First-principles data

r2SCAN predicts that tetragonal HfNiGe [P4/nmm, No. 129] has a computed electronic band gap of 0.00 eV.

r²SCAN+rVV10 predicts that cubic CuZn3Te4 [P-43m, No. 215] has a computed electronic band gap of 0.00 eV.

HSE06 gives monoclinic Tl6Br5F [C2/m, No. 12] a computed electronic band gap of 2.43 eV.

HSE06 gives the tetragonal SrAuCuSi2 (100) surface [I-4m2, No. 119] (6.4 Å slab) a computed electronic band gap of 0.00 eV.

HSE06 predicts that La3MgAlS7 [P63] has a computed electronic band gap of 3.32 eV.

HSE06 predicts that Tm2O3 [Ia-3] (remark: 4f levels left out) has a computed electronic band gap of 5.63 eV. Experiment gives Tm2O3 (Ia-3) a band gap of 5.4 eV (optical edge).

HSE06 predicts that monoclinic Cs2Rb3TlBr6 [C2/m, No. 12] has a computed electronic band gap of 4.77 eV.

HSE06 gives rhombohedral PbBi2MgO6 [R3, No. 146] a computed electronic band gap of 3.34 eV.

HSE06 predicts that monoclinic Cs2Hg(NO3)2 [C2/m, No. 12] has a computed electronic band gap of 4.20 eV.

HSE06 predicts that trigonal Al6As5Sb [P3m1, No. 156] (under biaxial strain of +3% in the (0001) plane, other dimensions fixed) has a computed electronic band gap of 1.31 eV.

HISS gives the rhombohedral Ga4BAs4Sb (11-20) surface [R3m, No. 160] (5.9 Å slab) a computed electronic band gap of 0.90 eV.

HSE06 gives monoclinic ScSnF5 [C2/c, No. 15] a computed electronic band gap of 4.81 eV.